* Zr3NiRh2Al3 (P-62m): DFT-r2SCAN bulk modulus 156 GPa
* Zr4NSe5 (C2/m): DFT-r2SCAN ρλ figure of merit along the worst transport axis 155 ×10⁻¹⁶ Ω m²
* La2MgIr4Sb3 (P-4m2): DFT-r2SCAN calculated band gap Eg 0.0 eV
* 2H-GaS: r2SCAN+rVV10 and r2SCAN αe 0.568, electron polaron binding energy Ep 25 meV, electron polaron effective mass 0.56 m_e, hole Fröhlich coupling constant 0.745, hole polaron binding energy 33 meV, polaron mass for holes 0.63 m_e
* cubic LiCl(100) on top of hexagonal AlN(10-10): r2SCAN+rVV10 with HSE06 band edges valence band offset (LiCl relative to AlN) -1.85 eV, conduction band offset (LiCl relative to AlN) 0.399 eV
* Mn2CoIn (Imm2): r2SCAN with spin–orbit coupling Co orbital magnetic moment (spin quantization axis along b) 0.061 μB, μ_orb of Co (spins ∥ a) 0.065 μB
* Sr2MgSbO6 (Fm-3m): DFT-HSE06 calculated band gap in one spin channel 5.68 eV
* quartz-type BAsO4 (P3_121), N_O center, 6c site (0.13, 0.72, 0.29), most favorable growth conditions for this defect: r2SCAN with HSE06 band edges formation energy ΔEf with the Fermi level at the center of the bandgap 4.23 eV
* intermetallic Y6Cu2Ag (Immm): DFT-r2SCAN energy above hull (E_hull) 28 meV atom⁻¹, cohesive energy Ec 4.08 eV/atom, ρ 5.48 g/cm³
* strontium titanium fluoride SrTiF6 (Fm-3m), p-type transport: HSE06 with spin–orbit coupling (remark: The holes are so heavy that they may hop rather than move in bands, which the calculation assumes) (PF/τ)_max (300 K) 21 ×10¹⁰ W/(m K² s), (PF/τ)_max (600 K) 21 ×10¹⁰ W/(m K² s), (PF/τ)_max (900 K) 19 ×10¹⁰ W/(m K² s)
* scandium indium lead iodide ScInPbI6 (P312): PET-OMat-S (machine-learned potential) minimum optical phonon frequency ω_min at the Γ point (imaginary modes negative) 15.98 cm-1
* Cu3SbSe3 (Pnma): vdW-DF3-opt2 formation energy per atom -0.1 eV/atom [experiment: formation enthalpy -164 kJ/mol, or -0.2428 eV/atom (298 K, EMF)]
* BaBe2Si2O7 (Pmn2_1): DFT-r2SCAN percentage lattice strain Δa/a at 1% volume dilatation 0.37, percentage b-axis strain at 1% volumetric strain 0.29, percent c-axis strain at 1% volumetric strain 0.34
* A15 Mo3Ir: PBEsol+DMFT largest screened d-shell local moment in the paramagnetic phase 0.144 μB, max. instantaneous d moment 1.769 μB
* CsSbF6 (R-3), Si_Sb center: DFT-HSE06 (0/+) charge transition level above the VBM 2.09 eV, (0/+) charge transition level below the CBM 5.76 eV, (-/0) charge transition level above the VBM 2.89 eV, (-/0) charge transition level below the CBM 4.97 eV
* intermetallic ZrTiGa2 (Pmmm): DFT-r2SCAN ε2 at 0.5 eV excluding the intraband (Drude) term 34, ε2 at 0.75 eV excluding the intraband (Drude) term 40, ε2 at 1 eV excluding the intraband (Drude) term 26, ε2 at 1.25 eV excluding the intraband (Drude) term 25, ε2 at 1.5 eV excluding the intraband (Drude) term 23, ε2 at 2 eV excluding the intraband (Drude) term 19
* promethium actinium sulfide PmAcS3 (Pnma): r2SCAN+rVV10 hole effective mass along the a axis 1.0 m_e, hole effective mass along b 1.2 m_e, effective hole mass along the crystallographic c axis 1.4 m_e
* SnHfO3 (R3m), started as R3c: DFT-r2SCAN ρ 7.975 g/cm³, nearest-neighbor distance averaged over all atoms 2.058 angstrom, lattice parameter a 5.868 angstrom, c 7.231 angstrom, smallest separation between any tin atom and another atom 2.212 angstrom
* Sr3P14 (P21/c), Se on P's site, site 4e at 0.43 0.55 0.82, in the growth that favours it most: r2SCAN with HSE06 band edges (remark: further charges may be stable) formation energy at the VBM for charge state +1 0.59 eV, formation energy at the VBM for charge state 0 2.16 eV, formation energy at the VBM for charge state -1 3.96 eV
* yttrium gold silicide YAuSi (Pmmm): DFT-r2SCAN Bader volume averaged over Y sites 15.3 Å³, Bader volume averaged over Au sites 26.8 Å³, Bader volume averaged over Si sites 19.6 Å³
* BaRuO4 (P21/c): DFT-r2SCAN me* along b 14 m_e, effective mass mn* for electrons 11° away from the c axis 18 m_e, electron mass in a direction 11° away from the perpendicular to the b–c plane 26 m_e
* RbCaPSe4 (P21/m): r2SCAN+rVV10 energy above hull (E_hull) 0.0 meV atom⁻¹, cohesive energy Ec 3.63 eV/atom, ρ 3.88 g/cm³
* RaLaFeO4 (I4mm): r2SCAN+U spacing between the uppermost valence band and the next one of like spin 0.30 eV
* barium lanthanum silver selenide BaLaAgSe3 (Cmcm): r2SCAN+rVV10 energy above hull (E_hull) 0.0 meV atom⁻¹, cohesive energy Ec 4.82 eV/atom, ρ 6.01 g/cm³
* samarium rhodium boride SmRh4B4 (P4_2/nmc): DFT-r2SCAN elastic tensor component C11 438 GPa, elastic tensor component C12 142 GPa, elastic tensor component C13 148 GPa, elastic tensor component C33 412 GPa, elastic tensor component C44 74.8 GPa, elastic tensor component C66 103 GPa
* lanthanum copper aluminum silicide LaCuAl2Si (I4mm): DFT-r2SCAN real part of the dielectric constant at a wavelength of 633 nm 2.1, imaginary permittivity ε″ at 633 nm 20
* naphthalene (C10H8): r2SCAN+rVV10 calculated band gap Eg 3.1 eV [experiment: band gap 5.0 eV (lower end of the quoted range of measured gaps)]
* barium indium arsenide BaIn2As2 (P2/m): r2SCAN with spin–orbit coupling (remark: The undoped crystal's own electrons and holes change the coefficient by 10 μV/K or more up to 10¹⁸ per cm³ at 600 K and up to 10¹⁹ at 900 K, and the second set's often at heavier doping and lower temperature too. Those values hang on the gap, and on giving electrons and holes the same relaxation time. r2SCAN usually makes a gap too narrow. HSE06 gives these bands a gap of 0.67 eV) undoped electrical conductivity over relaxation time along the best-conducting direction at 300 K 0.00010 ×10¹⁸ per Ω m s, undoped electrical conductivity over relaxation time along the best-conducting direction at 600 K 0.032 ×10¹⁸ per Ω m s, undoped electrical conductivity over relaxation time along the best-conducting direction at 900 K 0.26 ×10¹⁸ per Ω m s, undoped conductivity-to-relaxation-time ratio in the second most conductive principal direction at 300 K 7.6e-05 ×10¹⁸ per Ω m s, undoped conductivity-to-relaxation-time ratio in the second most conductive principal direction at 600 K 0.027 ×10¹⁸ per Ω m s, undoped conductivity-to-relaxation-time ratio in the second most conductive principal direction at 900 K 0.24 ×10¹⁸ per Ω m s
* P-1 HfZrO4(001) [baddeleyite (001)] on P21/c TaON(100): r2SCAN+rVV10 work of separation 2.64 J/m2, closest atomic contact across the interface 2.03 angstrom, interface dipole barrier -0.852 eV
* 2H-MoS2 (P63/mmc), W on Mo's site next to a vacancy of Mo: DFT-HSE06 (remark: W_Mo–v_Mo(-3) may not be converged; v_Mo(-3) may not be converged) binding energy of the complex ((W_Mo-Va_Mo) (q = -3) from W_Mo (q = 0) + Va_Mo (q = -3), > 0 is attractive) 0.09 eV
* Rb2Y2Te3S (P3m1): r2SCAN with spin–orbit coupling magnitude of the valence-band spin splitting 0.00 meV, SOC-induced conduction-band spin splitting 0.00 meV
* intermetallic Y2Ir3Rh (R-3m): SOGGA11 formation energy per atom -0.8 eV/atom